Simulation summary

According to r2SCAN+rVV10, SnMgAg2Te4 (I-4) has a √⟨u_c²⟩ of Te at 298 K of 0.149 Å and an rms vibrational amplitude of tellurium in a direction perpendicular to c at 298 K of 0.143 Å.
At the r2SCAN with HSE06 band edges level, a niobium-on-hafnium substitution (NbHf) in orthorhombic-I hafnia shows a (0/-) defect level above the top of the valence band of 4.33 eV.
According to a dielectric-dependent hybrid+SOC, a β-(Al0.375Ga0.625)2O3/β-(Al0.25Ga0.75)2O3 heterostructure (substrate: β-(Al0.375Ga0.625)2O3(001)) has a conduction band offset of the second layer with respect to the first layer of -0.237 eV, a calculated bandgap of the first layer of 5.937 eV and a calculated bandgap of the second layer of 5.611 eV.
At the r2SCAN+rVV10 level, a-Sn15As20Sb35Se30 (remark: a learned potential made the glass) shows a specific heat capacity in the harmonic approximation at 500 K of 0.249 J/g·K and a specific heat capacity in the harmonic approximation at 600 K of 0.250 J/g·K.
According to r2SCAN, AuCu2MgSc4 (R-3m) has an average Bader volume of Sc of 12.6 Å³, an average Bader volume of Mg of 8.9 Å³, an average Bader volume of Cu of 30.4 Å³ and an average Bader volume of Au of 32.0 Å³.
According to r2SCAN+rVV10, La3Sb2Te (P-3m1) has a La 5d orbital occupancy per atom of 2.0, a La 4f orbital occupancy per atom of 0.2, a DOS-weighted average of E − EF over occupied La 4f states of -1.98 eV, a Sb 5s orbital occupancy per atom of 1.5, a DOS-weighted average of E − EF over occupied Sb 5s states of -9.14 eV and a Sb 5p orbital occupancy per atom of 3.7.
According to HSE06, SiBiP (P3m1) has a calculated E_gap of 0.00 eV.
According to r2SCAN+SOC, hole carriers in iridarsenite (iridium diarsenide) (P21/c) (remark: The undoped crystal's own electrons and holes change the coefficient by 10 μV/K or more up to 10¹⁸ per cm³ at 900 K, and the second set's often at heavier doping and lower temperature too. Those values hang on the gap, and on giving electrons and holes the same relaxation time. r2SCAN usually makes a gap too narrow. HSE06 gives these bands a gap of 1.28 eV) has a max. power factor/τ (T = 300 K) of 25 ×10¹⁰ W/(m K² s), a max. power factor/τ (T = 600 K) of 62 ×10¹⁰ W/(m K² s) and a max. power factor/τ (T = 900 K) of 89 ×10¹⁰ W/(m K² s).
At the SG4 level, BeCdSi2Bi4 (I-4) shows an electronic DOS in a window of about ±0.2 eV centered on the Fermi energy of 0.056 states/eV per atom.
At the r2SCAN+rVV10 level, pyrite-type palladium diarsenide shows a volume of 18.1 Å^3/atom. Measurements on it find a volume of 17.87 Å³/atom (diffraction).
According to r2SCAN, Mg3Sc2Y (P4/mmm) has an average QTAIM charge of Y of 1.00 e, an average QTAIM charge of Sc of 0.89 e and an average QTAIM charge of Mg of -0.92 e.
At the PBEsol level, GaZnCd4 (P4/mmm) shows a lowest ω_opt(Γ) (< 0 if imaginary) of 19.29 cm^-1.
According to r2SCAN+U+rVV10, Cs2CuFeBr6 (I4/mmm) has a formation energy relative to the convex hull of 48 meV atom⁻¹ and a density of 4.96 g/cm³.
According to HSE06, Au3MnBa2Sb4 (P-4m2) has a calculated E_gap of 0.00 eV.
According to r2SCAN, Ag3GeF7 (Cm) has a formation energy relative to the convex hull of 26 meV atom⁻¹, a crystal binding energy relative to isolated atoms of 3.56 eV per atom and a density of 5.73 g/cm³.
At the HSE06 level, CeK2Si3O9 (P63/m) shows a calculated minimum vertical gap between the valence and conduction bands of 4.07 eV and a calculated electronic band gap Eg with SOC included of 4.00 eV.
According to HSE06, TcLi6O6 (P-1) has a size of the largest magnetic moment inside any technetium atomic sphere of 0.52 μB.
According to r2SCAN+SOC, electron carriers in Pd3CaBa2O6 (Fmmm) has a max. power factor/τ (T = 300 K) of 19 ×10¹⁰ W/(m K² s), a max. power factor/τ (T = 600 K) of 19 ×10¹⁰ W/(m K² s) and a max. power factor/τ (T = 900 K) of 17 ×10¹⁰ W/(m K² s).
According to r2SCAN+rVV10, TaUKS6 (P312) has an average Bader volume of K of 21.3 Å³, an average Bader volume of U of 17.4 Å³, an average Bader volume of Ta of 11.9 Å³ and an average Bader volume of S of 32.3 Å³.
According to r2SCAN, TlPdEr (P-62m) has a √⟨u_c²⟩ of Er at 298 K of 0.086 Å, an rms vibrational amplitude of erbium in a direction perpendicular to c at 298 K of 0.104 Å, a √⟨u_c²⟩ of Pd at 298 K of 0.112 Å, an rms vibrational amplitude of palladium in a direction perpendicular to c at 298 K of 0.094 Å, a √⟨u_c²⟩ of Tl at 298 K of 0.103 Å and an rms vibrational amplitude of thallium in a direction perpendicular to c at 298 K of 0.091 Å.
At the HSE06 level, W2OF8 (P1) shows a high-frequency dielectric constant ε∞ of 3.03, a refractive index n of 1.74, a birefringence Δn of 0.512, a reflectivity below the band gap of 0.073 and an αe of 14.0 Å³ per formula unit.
According to LDA, Sc4Bi3Te (Cmmm) has a formation energy of -0.96 eV per atom.
At the MS-PBEl level, PtRu2Nb (P4/mmm) (shear strain of +3.38% between the [100] and [001] directions) shows an electronic DOS in a window of about ±0.2 eV centered on the Fermi energy of 0.681 states/eV per atom, an avg. Fermi velocity vF of 4.833 10⁵ m/s, an energy relative to the unstrained structure of 12.15 meV atom⁻¹ and a shearing stress (τ) of 7.900 GPa.
At the TM level, SrAuAs (P-6m2) shows a volume of 24.4 Å^3/atom.
According to r2SCAN+rVV10, Bi4InSe7 (P-3m1) has an interband contribution to ε2 at 0.5 eV of 4.5, an interband contribution to ε2 at 0.75 eV of 13, an interband contribution to ε2 at 1 eV of 6.8, an interband contribution to ε2 at 1.25 eV of 7.7, an interband contribution to ε2 at 1.5 eV of 13 and an interband contribution to ε2 at 2 eV of 13.
At the r2SCAN level, ordered LaErMgIn0.5Al0.5 (P4mm) shows a density of 6.09 g/cm³, an E_hull (compound itself excluded from the hull) of 22 meV atom⁻¹ and a density of states at the Fermi energy of 0.67 per eV per atom.
According to r2SCAN, Au2Ge2Bi (I4/mmm) has a wavelength at the reflectance minimum of 670 nm and a reflectivity at the bottom of the spectral dip of 71 %.
At the r2SCAN+rVV10 level, Zr9S2(001) (I41/amd)/ruthenium monosilicide (100) (P213) (remark: this method failed a lab check: work of separation) shows a work of separation per unit area of 4.23 J m⁻².
According to r2SCAN+rVV10, Tl5InCl6 (C2/m) has a formation energy relative to the convex hull of 55 meV atom⁻¹, a crystal binding energy relative to isolated atoms of 2.99 eV per atom, a density of 5.82 g/cm³ and a formation energy E_f calculated with spin–orbit coupling (SOC) of -1.057 eV per atom.
According to HSE06+SOC, BiMgK (P4/nmm) has a Seebeck tensor component Saa at 600 K without doping of -166 uV/K, a Seebeck tensor component Saa at 900 K without doping of -119 uV/K and an undoped c-axis Seebeck coefficient at 900 K of -324 uV/K.
According to r2SCAN, Ti4V3 (P21/m) has an elastic shear modulus of 41 GPa and an elastic modulus of 110 GPa.
According to r2SCAN+rVV10, monolayer WSSe (S side down) contacted by cadmium(0001) has an unrelaxed interfacial cleavage energy of 0.435 J m⁻², an interlayer spacing at the contact of 3.212 Å, a WF of the contact of 3.862 eV and a change in vacuum level upon adsorption of the 2D material of -0.255 eV.